Calculated properties

Sr2GaNbO6 (space group I4/m), Pr on Sr's site / r²SCAN with HSE06 band edges (remark: further charges may be stable) / unpaired electron count excluding 4f shells at charge +1 0.00 / unpaired electron count excluding 4f shells at charge 0 1
perovskite BaZrS$_{3}$ (space group Pnma), neutral S vacancy defect, S-rich / r²SCAN+rVV10 / E$_{f}$ 3.02 eV
GaN, As at the N position adjacent to F in an interstitial position / DFT-HSE06 (remark: As_N–F_i can rearrange into a lower defect; shallow levels aren't counted) / most negative stable charge state -1 e
ErH2 on a diamond(100) substrate / r²SCAN with HSE06 band edges (remark: this method failed its lab check; 4f levels left out) / electron barrier height 4.64 eV / hole barrier height 0.66 eV
rhombohedral ZrSe$_{2}$ (space group R-3m), two-dimensional structure, 4 layers / HSE06+D3 / calculated direct gap E$_{g}$,dir 1.863 eV [experimental value: bulk ZrSe2 (P-3m1): smallest direct gap 1.61 eV]
cubic Ba$_{2}$InRhO$_{6}$ (space group Fm-3m) / DFT-r2SCAN / local magnetic moment on Rh 0.89 μ_B / local magnetic moment on O 0.14 μ_B
orthorhombic SrRhCu$_{3}$ (space group Cmcm) / DFT-r2SCAN / number of electrons in occupied 4d states per Rh atom 8.6 / occupied Rh 4d band centre relative to E$_{F}$ -2.48 eV / number of electrons in occupied 3d states per Cu atom 9.8 / occupied Cu 3d band centre relative to E$_{F}$ -2.85 eV
La3Ni3Bi (space group P63/m) / DFT-r2SCAN / V$_{zz}$ at the La nucleus 8.43 ×10²¹ V/m² / La quadrupolar asymmetry parameter η$_{Q}$ 0.98 / magnitude of the La quadrupole coupling constant 42.0 MHz / max. NQR freq. (La) 8.06 MHz / V$_{zz}$ at the Ni nucleus -2.88 ×10²¹ V/m² / Ni quadrupolar asymmetry parameter η$_{Q}$ 0.47